DFT results

ordered K2Se0.5S0.5 in P4/mmm, No. 123, gap: G0W0, wavelength: 589, thickness: 500 | r2SCAN with independent particles and G0W0's gap | difference in optical absorption threshold between polarizations: 0.00 eV | α at λ = 589 nm: 0.00 per μm | high-frequency dielectric constant ε∞ in the independent-particle approximation: 2.87 | constringence: 21.5
MnRhPdAs in P4/nmm, No. 129 | DFT (r2SCAN) | density ρ: 9.55 g/cm^3 | ΔE vs. competing phases: 171 meV atom⁻¹ | E_coh per atom: 4.28 eV atom⁻¹ | DOS at the Fermi level: 0.68 per eV per atom
Ba2IrNbO6 in P4/mmm, No. 123 | DFT (r2SCAN) | formation energy from the elements: -2.57 eV atom⁻¹
2H-aluminium phosphide | DFT (r2SCAN) | calculated band-gap energy: 2.30 eV; vs experimental value: AlP (sphalerite, F-43m): band gap 2.5 eV (298 K)
Pb2CdWO6 in R-3, No. 148, without spin polarization | hybrid DFT (HSE06) | calculated band-gap energy: 3.45 eV
NaVMoO6 in Cm, No. 8 | r2SCAN+rVV10 | incompressibility: 65 GPa
O3-NaRhO2, +3% (0001) biaxial strain | DFT-PBE | volume per atom: 11.5 Å3/atom; vs experimental value: unstrained NaRhO2 (R-3m): volume 10.75 Å³/atom (diffraction)
La3Os2Cu2Br2 in P3m1 | DFT-PBE | highest magnetic moment on any atom: 0.16 μ_B | μ_0M_s: 0.04 T | magnitude of the spin polarisation P at the Fermi energy: 29 % | ferromagnetic stabilization energy relative to the lowest competing magnetic order: 0.0 meV per magnetic atom
CrIr2O6 in P42/mnm | r2SCAN+U | shear modulus μ: 112 GPa | Young's modulus E: 295 GPa
ZnNiMnO4 in Imma | r2SCAN+U | magnetic moment per atom: 0.14 μ_B/atom; vs experimental value: ZnNiMnO4 (spinel, Fd-3m): saturation moment per atom 0.124 μB
HfNiGe in F-43m, No. 216 | PET-OMat-S (machine-learned potential) | incompressibility: 142 GPa
CsInPo2 in I4/mcm, No. 140 | r2SCAN+rVV10 | density ρ: 6.73 g/cm^3 | ΔE vs. competing phases: -65 meV atom⁻¹ | E_coh per atom: 2.83 eV atom⁻¹